Simulation summary

Ba3Lu2O6 (space group I4/mmm) by r2SCAN -> a 4.307 Å, lattice parameter c 21.43 Å, D_calc 7.165 g/cm³, mean NN distance 2.269 Å
ordered In0.75Al0.25As (space group Pm), Ge_Al defect (site 1 of 2), substituted fraction x = 1/4 by r2SCAN -> a 8.540 Å, b lattice parameter 4.294 Å, lattice parameter c 11.89 Å, average distance from the dopant site to its 4 nearest neighbors 2.554 Å, volume change per atom 1.024 %
In2Ga2PAs3 (space group Cmm2), Mg_In defect, substituted fraction x = 1/8 by r2SCAN -> a 8.174 Å, b lattice parameter 8.214 Å, lattice parameter c 5.887 Å, average distance from the dopant site to its 4 nearest neighbors 2.553 Å, volume change per atom -0.546 %
VPd3 (space group P6_3/mmc), (0001) biaxial strain, ε = +1.5% by PBEsol -> a 5.506 Å, lattice parameter c 4.366 Å, D_calc 10.73 g/cm³, mean NN distance 2.683 Å, minimum first-shell distance around Pd 2.683 Å, d_max from Pd to its first coordination shell 2.804 Å
SrMo2Si2C (space group P4/mmm) by r2SCAN -> a 4.212 Å, lattice parameter c 5.594 Å
Er (space group P6_3/mmc) by r²SCANh -> a 3.557 Å, lattice parameter c 5.744 Å; vs experiment: a = 3.55, c = 5.59 Å (43 K, diffraction)
NaLiZnO2 (space group P3m1) by HSE06 -> a 3.283 Å, lattice parameter c 5.822 Å, D_calc 3.891 g/cm³, mean NN distance 2.048 Å, minimum first-shell distance around O 1.914 Å, d_max from O to its first coordination shell 2.015 Å
PdSn2 (space group I4_1/acd) by vdW-DF-cx -> a 6.507 Å, lattice parameter c 24.455 Å; vs experiment: a = 6.49, c = 24.39 Å (low-temperature, tI48)